Simulation summary

Sr4Cu3Al (Pmm2) by r2SCAN => energy above hull 88 meV/atom, cohesive energy 2.87 eV/atom, states at Fermi level 0.73 per eV per atom, unenhanced Sommerfeld coefficient 13.68 mJ/(mol K²), density 3.98 g/cm³
Zr6RuSe2 (P-62m) by r2SCAN => energy above hull 64 meV/atom, cohesive energy 5.86 eV/atom, states at Fermi level 0.69 per eV per atom, unenhanced Sommerfeld coefficient 14.58 mJ/(mol K²), density 7.47 g/cm³
UHg2Cl5 (I4/mmm, tetragonal) by r²SCAN+rVV10 => energy above hull 88 meV/atom, cohesive energy 3.23 eV/atom, states at Fermi level 0.19 per eV per atom, unenhanced Sommerfeld coefficient 3.60 mJ/(mol K²), density 5.44 g/cm³, formation energy with spin-orbit coupling -1.474 eV/atom
Zn2PtNiZr2Mg2 (P-4m2, tetragonal) by r2SCAN => energy above hull 52 meV/atom, cohesive energy 4.01 eV/atom, states at Fermi level 0.47 per eV per atom, unenhanced Sommerfeld coefficient 8.80 mJ/(mol K²), density 7.69 g/cm³, formation energy with spin-orbit coupling -0.500 eV/atom
RuV3 (Immm, orthorhombic) by PBEsol+DMFT => electronic heat capacity coefficient γ 8.016 mJ/(mol K²)
Re3Ce2Si5 (P4/mnc, tetragonal) by r2SCAN => energy above hull 0.0 meV/atom, cohesive energy 6.01 eV/atom, states at Fermi level 0.72 per eV per atom, unenhanced Sommerfeld coefficient 17.0 mJ/(mol K²), density 9.58 g/cm³, formation energy with spin-orbit coupling -0.607 eV/atom [experimental value: Sommerfeld coefficient 39.2 mJ/(mol K²) (from 2 to 8 K, from the heat capacity, on a single crystal)]
Au5Ca12N2 (C2/m, monoclinic) by r2SCAN => energy above hull 64 meV/atom, cohesive energy 3.44 eV/atom, states at Fermi level 0.36 per eV per atom, unenhanced Sommerfeld coefficient 16.0 mJ/(mol K²), density 4.68 g/cm³, formation energy with spin-orbit coupling -0.726 eV/atom
ordered Mg0.5Zn0.5 (Cmcm, orthorhombic) by r2SCAN => energy above hull 26 meV/atom, cohesive energy 1.69 eV/atom, states at Fermi level 0.28 per eV per atom, unenhanced Sommerfeld coefficient 0.66 mJ/(mol K²), density 4.20 g/cm³
HgCuTeI (Pna2_1, orthorhombic), element: Cu by r²SCAN, harmonic => ratio of the lowest phonon gap's upper edge to its lower (1 if there is no gap) by r2SCAN 1.05, zero-point energy by r2SCAN 16.7 meV per atom, vibrational entropy at 298 K by r2SCAN 206.4 J/(mol K), mean frequency of Cu's vibrations by r2SCAN 108 cm⁻¹, mean force constant of Cu by r2SCAN 51 N/m, root-mean-square displacement of Cu along one axis at 0 K by r2SCAN 0.0572 Å
AuCo4Sc (F-43m, cubic) by PBEsol+DMFT => electronic heat capacity coefficient γ 100.38 mJ/(mol K²)
Sc4Co2NiZn (R-3m), +1.5% uniaxial strain along [1-100] by PBEsol+DMFT => electronic heat capacity coefficient γ 20.368 mJ/(mol K²)
InZn5Ba2 (Cmcm, orthorhombic) by r2SCAN => energy above hull 112 meV/atom, cohesive energy 1.96 eV/atom, states at Fermi level 0.77 per eV per atom, unenhanced Sommerfeld coefficient 14.56 mJ/(mol K²), density 5.84 g/cm³
WLa2O6 (P2_12_12_1, orthorhombic) by r2SCAN => isochoric heat capacity (50 K) 37.8 J/(mol K), isochoric heat capacity (100 K) 84.6 J/(mol K), isochoric heat capacity (200 K) 145.8 J/(mol K), isochoric heat capacity (298 K) 177.3 J/(mol K), isochoric heat capacity (600 K) 209.7 J/(mol K), isochoric heat capacity (1000 K) 218.7 J/(mol K)
Zr2AgAl3 (R-3m) by r2SCAN => energy above hull 7 meV/atom, cohesive energy 4.67 eV/atom, states at Fermi level 0.50 per eV per atom, unenhanced Sommerfeld coefficient 7.08 mJ/(mol K²), density 5.74 g/cm³
SnRhV (F-43m, cubic) by PET-OMAD-S (machine-learned potential) => lowest optical phonon at the zone centre (negative if imaginary) 209.1 cm⁻¹, mean linear thermal expansion coefficient at 300 K 7.957 10⁻⁶/K, mean Grüneisen parameter at 300 K 1.751, heat capacity at constant pressure at 300 K 70.47 J/(mol K), entropy at 298.15 K 93.30 J/(mol K)
Mg5PtAu4 (P4/mmm) by r2SCAN => energy above hull 6 meV/atom, cohesive energy 3.46 eV/atom, states at Fermi level 0.27 per eV per atom, unenhanced Sommerfeld coefficient 6.4 mJ/(mol K²), density 10.74 g/cm³, formation energy with spin-orbit coupling -0.664 eV/atom
NiCoW2 (C2/m, monoclinic), (0 1 0) surface, 4.2 Å thick film by PBEsol+DMFT => electronic heat capacity coefficient γ 21.508 mJ/(mol K²)
FeSeO4F (P-1, triclinic) by r²SCAN+U => isochoric heat capacity (50 K) 21.7 J/(mol K), isochoric heat capacity (100 K) 57.4 J/(mol K), isochoric heat capacity (200 K) 104.3 J/(mol K), isochoric heat capacity (298 K) 128.8 J/(mol K), isochoric heat capacity (600 K) 158.9 J/(mol K), isochoric heat capacity (1000 K) 168.0 J/(mol K)
Ta3Sr4O10 (I4/mmm, tetragonal) by r2SCAN => energy above hull 77 meV/atom, cohesive energy 6.60 eV/atom, states at Fermi level 0.23 per eV per atom, unenhanced Sommerfeld coefficient 9.0 mJ/(mol K²), density 7.51 g/cm³, formation energy with spin-orbit coupling -3.103 eV/atom
ZnLa3 (Immm, orthorhombic) by r2SCAN => energy above hull 24 meV/atom, cohesive energy 3.47 eV/atom, states at Fermi level 1.05 per eV per atom, unenhanced Sommerfeld coefficient 9.92 mJ/(mol K²), density 6.23 g/cm³
CoN (F-43m) by PBEsol+DMFT => electronic heat capacity coefficient γ 5.152 mJ/(mol K²)
Al5Ir6Sc (Immm, orthorhombic) by r2SCAN => energy above hull 3 meV/atom, cohesive energy 6.45 eV/atom, states at Fermi level 0.16 per eV per atom, unenhanced Sommerfeld coefficient 4.6 mJ/(mol K²), density 13.28 g/cm³, formation energy with spin-orbit coupling -1.028 eV/atom
Al8Ni4Sc (I4/mmm, tetragonal) by r2SCAN => energy above hull 8 meV/atom, cohesive energy 4.56 eV/atom, states at Fermi level 0.34 per eV per atom, unenhanced Sommerfeld coefficient 10.3 mJ/(mol K²), density 4.60 g/cm³
Pt3Ti (I4/mmm, tetragonal) by PBEsol+DMFT => electronic heat capacity coefficient γ 5.304 mJ/(mol K²)